Formula, Symmetry, System, measured, Method, Remark, Result
AlBNP, R3m, -, -, DFT (PBEsol), -, lowest optical phonon at the zone centre (negative if imaginary) 195.0 cm⁻¹; mean linear thermal expansion coefficient at 300 K 3.139 10⁻⁶/K; thermal expansion coefficient across the c axis at 300 K 3.424 10⁻⁶/K; thermal expansion coefficient along the c axis at 300 K 2.570 10⁻⁶/K; mean Grüneisen parameter at 300 K 0.717; heat capacity at constant pressure at 300 K 62.20 J/(mol K)
marcasite-type RuP2, -, -, -, "PET-OMAD, quasi-harmonic to first order, at constant pressure (on a structure that the potential relaxed and DFT didn't)", -, heat capacity at constant pressure at 300 K by a learned potential 63.0 J/(mol K)
NBrO2F4, C2/m, -, -, "a learned potential, harmonic, at constant volume, on a structure that the potential relaxed and DFT didn't", -, harmonic heat capacity at 298 K by a learned potential 156.0 J/(mol K)
antifluorite Mg2Sn, Fm-3m, under an applied pressure of 0.5 GPa, "Mg2Sn (Fm-3m) at ambient pressure: linear thermal expansion coefficient = 15 10⁻⁶/K (293 K), Grüneisen parameter = 1.27 (high-temperature value, thermal expansion), heat capacity = 72.5 J/(mol K) (300 K), standard entropy = 101.5 J/(mol K) (298 K)", DFT (PBEsol), -, lowest optical phonon at the zone centre (negative if imaginary) 194.4 cm⁻¹; mean linear thermal expansion coefficient at 300 K 15.47 10⁻⁶/K; mean Grüneisen parameter at 300 K 1.379; heat capacity at constant pressure at 300 K 72.15 J/(mol K); entropy at 298.15 K 102.00 J/(mol K)
chalcopyrite AgAlTe2, -, -, -, DFT (PBEsol), -, lowest optical phonon at the zone centre (negative if imaginary) 32.45 cm⁻¹; mean linear thermal expansion coefficient at 300 K 5.448 10⁻⁶/K; mean Grüneisen parameter at 300 K 0.624; heat capacity at constant pressure at 300 K 94.68 J/(mol K); entropy at 298.15 K 166.28 J/(mol K)
DyMg5CuAg3, P4mm, -, -, "a learned potential, quasi-harmonic to first order, at constant pressure, on a structure that the potential relaxed and DFT didn't", -, heat capacity at constant pressure at 300 K by a learned potential 246 J/(mol K)
ordered Al0.25In0.75P, P-43m, -, -, DFT (PBEsol), -, mean linear thermal expansion coefficient at 300 K 4.073 10⁻⁶/K; mean Grüneisen parameter at 300 K 0.573; heat capacity at constant pressure at 300 K 44.36 J/(mol K); entropy at 298.15 K 58.84 J/(mol K)
antifluorite Na2Te, -, -, "heat capacity = 77.3 J/(mol K) (C1 type, 298.15 K)", PET-OMAD-S (machine-learned potential), -, lowest optical phonon at the zone centre (negative if imaginary) 133.5 cm⁻¹; mean linear thermal expansion coefficient at 300 K 35.46 10⁻⁶/K; mean Grüneisen parameter at 300 K 1.590; heat capacity at constant pressure at 300 K 76.41 J/(mol K); entropy at 298.15 K 127.89 J/(mol K)
SrZn5, P6/mmm, -, -, DFT (PBEsol), -, entropy at 298.15 K 240.42 J/(mol K)
Pd5AlP, P4/mmm, -, -, "PBEsol, harmonic", -, ratio of the lowest phonon gap's upper edge to its lower (1 if there is no gap) by PBEsol 1.16; zero-point energy by PBEsol 34.1 meV per atom; vibrational entropy at 298 K by PBEsol 220.5 J/(mol K); harmonic heat capacity at 298 K by PBEsol 161.7 J/(mol K)
ThPtSi, P-6m2, at: A, -, "PBEsol, harmonic", -, ratio of the lowest phonon gap's upper edge to its lower (1 if there is no gap) by PBEsol 1.07; zero-point energy by PBEsol 27.2 meV per atom; vibrational entropy at 298 K by PBEsol 120.6 J/(mol K); harmonic heat capacity at 298 K by PBEsol 70.5 J/(mol K); lowest phonon at A (negative if imaginary) by PBEsol 56 cm⁻¹
1T-Sc2CCl2, P-3m1, -, -, "r2SCAN+rVV10, harmonic", -, ratio of the lowest phonon gap's upper edge to its lower (1 if there is no gap) by r2SCAN 1; zero-point energy by r2SCAN 52.0 meV per atom; vibrational entropy at 298 K by r2SCAN 111.5 J/(mol K); harmonic heat capacity at 298 K by r2SCAN 105.5 J/(mol K)
LaPb3, Pm-3m, under an applied pressure of 4 GPa, "LaPb3 (Pm-3m) at ambient pressure: linear thermal expansion coefficient = 17.7 10⁻⁶/K (298 K, thermal expansion measured between 77 and 900 K)", PET-OMAD-S (machine-learned potential), -, lowest optical phonon at the zone centre (negative if imaginary) 61.88 cm⁻¹; mean linear thermal expansion coefficient at 300 K 16.60 10⁻⁶/K; mean Grüneisen parameter at 300 K 2.154; heat capacity at constant pressure at 300 K 101.84 J/(mol K); entropy at 298.15 K 213.16 J/(mol K)
CuInTe2, I-42d, -, "linear thermal expansion coefficient = 7.1 10⁻⁶/K, standard entropy = 180.8 J/(mol K) (298 K, integrated from measured Cp, low-temperature calorimetry)", PET-OMAD-S (machine-learned potential), -, mean linear thermal expansion coefficient at 300 K 7.561 10⁻⁶/K; mean Grüneisen parameter at 300 K 0.815; heat capacity at constant pressure at 300 K 97.24 J/(mol K); entropy at 298.15 K 175.88 J/(mol K)
ZrTe, P-6m2, -, -, PET-OMAD-S (machine-learned potential), -, lowest optical phonon at the zone centre (negative if imaginary) 209.2 cm⁻¹; mean linear thermal expansion coefficient at 300 K 9.062 10⁻⁶/K; mean Grüneisen parameter at 300 K 1.551; heat capacity at constant pressure at 300 K 48.12 J/(mol K); entropy at 298.15 K 69.26 J/(mol K)
PbGeSeTe, R3m, -, -, PET-OMAD-S (machine-learned potential), -, lowest optical phonon at the zone centre (negative if imaginary) 47.31 cm⁻¹; mean linear thermal expansion coefficient at 300 K 23.71 10⁻⁶/K; mean Grüneisen parameter at 300 K 1.932; heat capacity at constant pressure at 300 K 102.20 J/(mol K); entropy at 298.15 K 195.84 J/(mol K)
KNa3H4, Pm-3m, -, -, PET-OMAD-S (machine-learned potential), doubtful, mean linear thermal expansion coefficient at 300 K 54.12 10⁻⁶/K; mean Grüneisen parameter at 300 K 1.659; heat capacity at constant pressure at 300 K 159.60 J/(mol K); entropy at 298.15 K 188.56 J/(mol K)
PbCrO3, Pm-3m, -, -, PBEsol+DMFT at 600 K, -, "magnetic ions' share of the states at the poorer edge of the gap by DMFT, taken as 0 if there is no gap or a wide band sets it 0.0 %; electronic heat capacity coefficient by DMFT 27.5 mJ/(mol K²)"
wurtzite GaN, P63mc, -, "linear thermal expansion coefficient = 5.59 10⁻⁶/K (hexagonal, used for in-plane mismatch), linear thermal expansion coefficient = 5.59 10⁻⁶/K (hexagonal, in the basal plane), linear thermal expansion coefficient = 3.2 10⁻⁶/K (hexagonal, along c), heat capacity = 35.4 J/(mol K) (single crystal, 298 K, DSC)", DFT (PBEsol), -, lowest optical phonon at the zone centre (negative if imaginary) 137.9 cm⁻¹; mean linear thermal expansion coefficient at 300 K 3.854 10⁻⁶/K; thermal expansion coefficient across the c axis at 300 K 3.925 10⁻⁶/K; thermal expansion coefficient along the c axis at 300 K 3.711 10⁻⁶/K; mean Grüneisen parameter at 300 K 0.839; heat capacity at constant pressure at 300 K 35.64 J/(mol K)
Eu3MgSi2O8, C2/c, -, -, "a learned potential, quasi-harmonic to first order, at constant pressure, on a structure that the potential relaxed and DFT didn't", -, heat capacity at constant pressure at 300 K by a learned potential 262 J/(mol K)
CuPN2, I-42d, -, -, "PBEsol, quasi-harmonic to first order, at constant pressure, with the electrons' part, if any", -, heat capacity at constant pressure at 300 K by PBEsol 65.6 J/(mol K)
TaBe2B2, I4/mmm, -, -, "PBEsol, harmonic", -, ratio of the lowest phonon gap's upper edge to its lower (1 if there is no gap) by PBEsol 2.03; zero-point energy by PBEsol 89.2 meV per atom; vibrational entropy at 298 K by PBEsol 63.5 J/(mol K)
beta-SrSi2, -, -, -, PET-OMAD-S (machine-learned potential), -, lowest optical phonon at the zone centre (negative if imaginary) 119.7 cm⁻¹; mean linear thermal expansion coefficient at 300 K 21.10 10⁻⁶/K; thermal expansion coefficient across the c axis at 300 K 32.18 10⁻⁶/K; thermal expansion coefficient along the c axis at 300 K -1.039 10⁻⁶/K; mean Grüneisen parameter at 300 K 1.960; heat capacity at constant pressure at 300 K 70.86 J/(mol K)
ScCu2Al, Fm-3m, -, -, PET-OMAD-S (machine-learned potential), -, lowest optical phonon at the zone centre (negative if imaginary) 116.4 cm⁻¹; mean linear thermal expansion coefficient at 300 K 15.58 10⁻⁶/K; mean Grüneisen parameter at 300 K 1.868; heat capacity at constant pressure at 300 K 95.28 J/(mol K); entropy at 298.15 K 129.20 J/(mol K)